compound & space group & system & functional & remark & result & expt. \\
\hline
chalcopyrite-type ZnSiP2 & - & - & r2SCAN & - & volume 18.9 Å³ per atom & - \\
Ag1 Cu4 Nb1 & F-43m & - & LDA & - & bulk modulus 208 GPa & - \\
Au1 Cl6 Cs2 Mn1 & I4/mmm & - & r²SCAN+U+rVV10 shifted to the HSE06 gap & - & computed onset above band gap 0.15 eV; onset of direct absorption at 10 per μm 1.59 eV; direct absorption at 589 nm 26 per μm; efficiency of an ideal solar cell 0.5 μm thick by direct absorption 28.0 % & - \\
Al3 Gd2 Ge4 & Cmce & - & r2SCAN & - & electrons per atom (filled shells, Gd 5d) 2.2; band centre from the Fermi level (filled shells, Gd 5d) -3.38 eV; electrons per atom (filled shells, Gd 4f) 7.1; band centre from the Fermi level (filled shells, Gd 4f) -5.88 eV; electrons per atom (filled shells, Al 3p) 1.9; band centre from the Fermi level (filled shells, Al 3p) -5.26 eV & - \\
Mn2 O4 Zn1 & I41/amd & - & r²SCAN+U shifted to the HSE06 gap & - & refractive index at long wavelengths 2.12; electronic permittivity 4.49; refractive index at 589 nm 2.20; birefringence at long wavelengths 0.278; birefringence at 589 nm 0.291; Abbe number 16 & refractive index = 2.14 (hetaerolite, at 589 nm, along c) \\
Mo1 Ni2 Pt2 & C2/m & - & r2SCAN & - & computed band gap 0.00 eV & - \\
Al6 Cr6 Mn1 & Immm & - & r2SCAN & doubtful & spin polarisation near the Fermi level 7.14 % & - \\
V4O7F5 & P1 & - & r²SCAN+U & - & electrons per atom (filled shells, V 3d) 2.8; band centre from the valence band top (filled shells, V 3d) -4.24 eV; electrons per atom (filled shells, O 2p) 4.6; band centre from the valence band top (filled shells, O 2p) -3.31 eV; electrons per atom (filled shells, F 2p) 5.6; band centre from the valence band top (filled shells, F 2p) -4.52 eV & - \\
Ge1 Si1 Ta2 Y2 & P4mm & - & AM05 & - & density of states within about 0.2 eV of the Fermi level 0.980 states/eV per atom & - \\
In5 Pd4 Pt1 & P4/mmm & - & r2SCAN & - & electrons per atom (filled shells, Pd 4d) 9.4; band centre from the Fermi level (filled shells, Pd 4d) -3.35 eV; electrons per atom (filled shells, Pt 5d) 9.1; band centre from the Fermi level (filled shells, Pt 5d) -3.44 eV; electrons per atom (filled shells, In 5s) 1.0; band centre from the Fermi level (filled shells, In 5s) -6.89 eV & - \\
Be1 Hg1 Te2 & I-42d & Te-on-Hg antisite defect (TeHg) & HSE06 & - & transition level above valence band (+2/+1) 0.08 eV; transition level below conduction band (+2/+1) 1.82 eV; transition level above valence band (+1/0) 0.36 eV; transition level below conduction band (+1/0) 1.55 eV; transition level above valence band (0/-1) 1.43 eV; transition level below conduction band (0/-1) 0.47 eV & - \\
Ag1 S1 Sc1 Se1 & R3m & electrons & HSE06+SOC & - & Seebeck coefficient at 300 K (doping 1e+18 per cm³) -597 μV/K; Seebeck coefficient at 300 K (doping 1e+19 per cm³) -399 μV/K; Seebeck coefficient at 300 K (doping 1e+20 per cm³) -207 μV/K; Seebeck coefficient at 300 K (doping 1e+21 per cm³) -61 μV/K & - \\
Au2HgSnS2Te2 & Fmm2 & - & SCAN+rVV10 & - & volume 27.6 Å³ per atom & - \\
Ga1 Se8 Ti1 V3 & R3m & - & r2SCAN & - & other spins edge below the valence band top 0.30 eV; other spins edge above the conduction band bottom 0.50 eV & - \\
La2 S5 Zr1 & Pnma & - & B3LYP & - & lattice constant a 11.944 Å; lattice constant b 8.210 Å; lattice constant c 7.581 Å & a = 11.478, b = 8.201, c = 7.38 Å (100 K, diffraction, on the paper's own axes) \\
a-ZrO2/crystalline ZrAlN2 interface, interfacial oxygen 4.5 nm⁻² & - & - & r²SCAN with HSE06 band edges & a learned potential made the glass; doubtful & hole barrier 4.277 eV & - \\
Nb1 Pd1 Si1 & P21/m & - & r2SCAN & - & reflectance (450 nm) 53 %; reflectance (550 nm) 52 %; reflectance (633 nm) 53 %; reflectance (650 nm) 53 % & - \\
YPt5Al2 & I4/mmm & - & r2SCAN & - & percent change of axes for 1 percent of volume (a) 0.32; percent change of axes for 1 percent of volume (c) 0.36 & - \\
C24H32N2NiO10 & P-1 & - & r²SCAN+rVV10 & - & electron density of states mass 4.9 m_e; effective density of conduction states at 300 K 2.7e+20 per cm³; distance to the next conduction band of its spin 0.13 eV; distance to the conduction bottom of the other spin 0.02 eV; hole mass 10 m_e; hole density of states mass 6.6 m_e & - \\
Al1 Ni1 Y4 & P21/m & - & r2SCAN & - & absorption of a small sphere in water (400 to 700 nm) 19 μm²/μm³; absorption of a small sphere in water (700 to 1350 nm) 6.0 μm²/μm³ & - \\
Mo1 O6 Y2 & P42/mnm & - & r2SCAN & - & electron Frohlich coupling 3.84; electron polaron binding 308 meV; electron polaron mass 6.0 m_e; hole Frohlich coupling 3.70; hole polaron binding 298 meV; hole polaron mass 5.5 m_e & - \\
Si3CGe2 & I-4m2 & -3.6% uniaxial strain along [110] & r2SCAN & without LO-TO splitting & top optical phonon 602 cm⁻¹ & - \\
F1 Mn1 O1 & P41212 & at T = 600 K & r²SCAN+U & - & cubic forces at classical thermal displacements percent of harmonic 22; four phonon percent of heat carrying phonons scattering 17; tunnelling percent of conductivity 13 & - \\
Cl1 Ga1 & C2/m & applied [100]–[010] shear of +1.2% & B3LYP & - & computed band gap 1.69 eV & - \\
Y2In5Ga & Pbam & - & r2SCAN & - & interband ε2 (0.5 eV) 66; interband ε2 (0.75 eV) 27; interband ε2 (1 eV) 37; interband ε2 (1.25 eV) 41; interband ε2 (1.5 eV) 38; interband ε2 (2 eV) 28 & - \\
Cr2 Mn3 Ti1 & P4/mmm & - & r²SCAN+SOC & - & orbital moments (spins along c, Ti) -0.013 μB & - \\
MgCdHg3Te5 & Imm2 & (010) surface, 9.2 Å film & HSE06 & - & computed band gap 1.64 eV & - \\
In3 Ir1 Pt2 Y3 & P-62m & - & r2SCAN & - & energy of formation -1.02 eV per atom & - \\
Na3BiMg2O6 & C2/m & - & r²SCAN shifted to the HSE06 gap & - & onset of direct absorption at 1 per μm 3.77 eV; computed onset above band gap 0.19 eV; onset of direct absorption at 10 per μm 3.99 eV; direct absorption at 589 nm 0.00 per μm; efficiency of an ideal solar cell 0.5 μm thick by direct absorption 0.3 % & - \\
Pm-3m YAg(110) on I4/mcm CoSn2(110) & - & - & r²SCAN+rVV10 & - & work of separation 2.18 J/m²; shortest distance across 2.60 Å; contact potential -1.13 eV & - \\
Cu4 Sn4 Tm3 & Immm & - & r2SCAN & - & wavelength (dip in reflectance) 580 nm; reflectance (dip in reflectance) 45 % & - \\
Ag3Fe(CN)6 & P-31m & - & r2SCAN & - & mean on site force constant (Ag) 133 N/m; mean on site force constant (Fe) 518 N/m; mean on site force constant (C) 721 N/m; mean on site force constant (N) 678 N/m & - \\